Formula, Space group, System, Theory, Remark, Result, lab value
AsKPdRb, "Ama2, #40", -, r2SCAN+rVV10, -, orbital-resolved DOS at EF for Pd 4d (eV⁻¹ per Pd atom) 0.38; orbital-resolved DOS at EF for As 4s (eV⁻¹ per As atom) 0.001; orbital-resolved DOS at EF for As 4p (eV⁻¹ per As atom) 0.70, -
amorphous In53Ga21Zn16Sn10 oxide, -, -, r2SCAN+rVV10, a learned potential made the glass, mean Born effective charge of gallium 2.96 e; mean Born effective charge of indium 3.25 e; mean Born effective charge of oxygen -2.11 e; mean Born effective charge of tin 3.96 e; mean Born effective charge of zinc 2.16 e, -
CoLiO4P, "Pnma, #62", -, r2SCAN+U, -, maximum spin moment within an atomic sphere 2.62 Bohr magnetons; min E(other magnetic orders) − min E(altermagnetic orders) -2.8 meV per magnetic atom, "ordered moment = 3.54 μB (for Co, at a low temperature, by neutron diffraction, on a single crystal)"
B2O16PtS4, "P-1, #2", -, r2SCAN+rVV10, -, elastic tensor component C11 29.0 GPa; elastic tensor component C12 10.2 GPa; elastic tensor component C13 18.1 GPa; elastic tensor component C22 88.8 GPa; elastic tensor component C23 36.3 GPa; elastic tensor component C33 73.4 GPa, -
Cs2O4Te, "Pnma, #62", (210) facet, r2SCAN+rVV10, -, surface energy per unit area 0.35 J/m^2, -
Au3CaSi, "P4/nmm, #129", -, r2SCAN, -, mean atoms-in-molecules (AIM) basin volume for Ca 14.2 Å^3; mean atoms-in-molecules (AIM) basin volume for Au 24.8 Å^3; mean atoms-in-molecules (AIM) basin volume for Si 13.2 Å^3, -
monoclinic O7P2Si, -, -, r2SCAN, -, square root of the a-axis mean-square displacement of Si at 298 K 0.056 Å; √⟨u_b²⟩ of Si at 298 K 0.062 Å; √⟨u_c²⟩ of Si at 298 K 0.058 Å; square root of the a-axis mean-square displacement of P at 298 K 0.056 Å; √⟨u_b²⟩ of P at 298 K 0.055 Å; √⟨u_c²⟩ of P at 298 K 0.057 Å, -
B2O6PbSi, "R-3, #148", -, r2SCAN+rVV10, -, ΔEf -2.47 eV atom⁻¹, -